Q: What does r2SCAN+D3(BJ) give for Nb₂TiSnS₈ [P1̄] ([001] axis strained uniaxially by +3%)?
A: The average volume per atom is 21.1 Å³/atom.

Task: estimate the r2SCAN meta-GGA result for CaAlGe2 [P-3m1].
Answer: average volume per atom 22.0 Å³/atom

Q: What does r2SCAN meta-GGA give for ScTa₃C₄ [Cmmm]?
A: The average volume per atom is 11.3 Å³/atom.

Q: What does MACE-MPA-0 (machine-learned potential) give for PbPtO₄ [Cmmm]?
A: The average volume per atom is 13.4 Å³/atom.

Q: What does r2SCAN meta-GGA give for Ca₂Ga₃Sn [Cm]?
A: The average volume per atom is 22.9 Å³/atom.

Q: What does HSE06 hybrid DFT give for Sc2Rh3Sn2 [Cm]?
A: The average volume per atom is 18.0 Å³/atom.

Task: estimate the r2SCAN meta-GGA result for KBaPb₄ [F4̄3m].
Answer: average volume per atom 35.4 Å³/atom

Task: estimate the r2SCAN+U result for Cu₂Mn₃O₈ [C2].
Answer: average volume per atom 10.1 Å³/atom
Measurements on Cu2Mn3O8 (C2/m) find a volume of 10.04 Å³/atom (diffraction).

Task: estimate the r2SCAN meta-GGA result for BaPdGa6 [P4/mmm].
Answer: average volume per atom 20.2 Å³/atom

Task: estimate the r2SCAN meta-GGA result for YMgRhIn₃ [Pmma].
Answer: average volume per atom 21.6 Å³/atom

Q: What does DFT (PBEsol) give for VB₃ [R3̄m]?
A: The average volume per atom is 7.7 Å³/atom.

Task: estimate the r2SCAN meta-GGA result for Mn₈N [I4/mmm].
Answer: average volume per atom 13.6 Å³/atom

Q: What does PET-OMat-S (machine-learned potential) give for Ca₂TiS₂Se₂ [I4/mmm]?
A: The average volume per atom is 23.5 Å³/atom.

Q: What does r2SCAN meta-GGA give for Li₂CoGa₈ [P4/mmm]?
A: The average volume per atom is 15.6 Å³/atom.

Task: estimate the MS1 result for KC [Immm].
Answer: average volume per atom 26.9 Å³/atom
Measurements on KC (C2/m) find a volume of 32.07 Å³/atom (diffraction).

Q: What does r2SCANh give for α-Sr?
A: The average volume per atom is 57.6 Å³/atom.
When it is measured, the volume is 56.32 Å³/atom (diffraction).

Q: What does r2SCAN meta-GGA give for TaV₂Ge₆ [C222]?
A: The average volume per atom is 15.0 Å³/atom.

Task: estimate the r2SCAN meta-GGA result for Sc₅Co₄Cu [P4/mmm].
Answer: average volume per atom 15.8 Å³/atom

Q: What does r2SCAN meta-GGA give for RuPt₂Al₃ [P4/mmm]?
A: The average volume per atom is 13.9 Å³/atom.

Q: What does HSE06 hybrid DFT give for NaV₃O₈ [P2₁/m]?
A: The average volume per atom is 12.6 Å³/atom.
Experiment gives it a volume of 14.65 Å³/atom (diffraction).

Q: What does r2SCAN+U give for Li₂Fe₃VO₈ [R3̄m]?
A: The average volume per atom is 10.4 Å³/atom.

Q: What does r2SCAN+rVV10 give for Th₃Bi₂As [P3̄m1]?
A: The average volume per atom is 31.3 Å³/atom.

Task: estimate the r2SCAN meta-GGA result for La₃N₄H₃ [I4mm].
Answer: average volume per atom 14.8 Å³/atom

Task: estimate the r2SCAN meta-GGA result for Na₆InSn₂ [R3̄m].
Answer: average volume per atom 29.7 Å³/atom

Task: estimate the r2SCAN meta-GGA result for Ba8RhPd2In [P2/m].
Answer: average volume per atom 47.1 Å³/atom

Task: estimate the SCAN+rVV10 result for Mg3ZnO4 [Pm-3m].
Answer: average volume per atom 9.3 Å³/atom

Task: estimate the r2SCAN meta-GGA result for NaSr3Gd(PO4)3F [P-3].
Answer: average volume per atom 13.4 Å³/atom

Task: estimate the r2SCAN meta-GGA result for SrHf₂CoP₄ [C2/m].
Answer: average volume per atom 19.5 Å³/atom

Q: What does r2SCAN+rVV10 give for Na₃AmSb₂ [P3̄m1]?
A: The average volume per atom is 27.1 Å³/atom.

Q: What does DFT (PBEsol) give for RaCd₂P₂ [I4/mmm]?
A: The average volume per atom is 24.6 Å³/atom.

Q: What does r2SCAN meta-GGA give for RhNbO₄ [I4₁md]?
A: The average volume per atom is 11.2 Å³/atom.

Task: estimate the DFT (PBEsol) result for Ti₃TaO [Pm3̄m].
Answer: average volume per atom 14.0 Å³/atom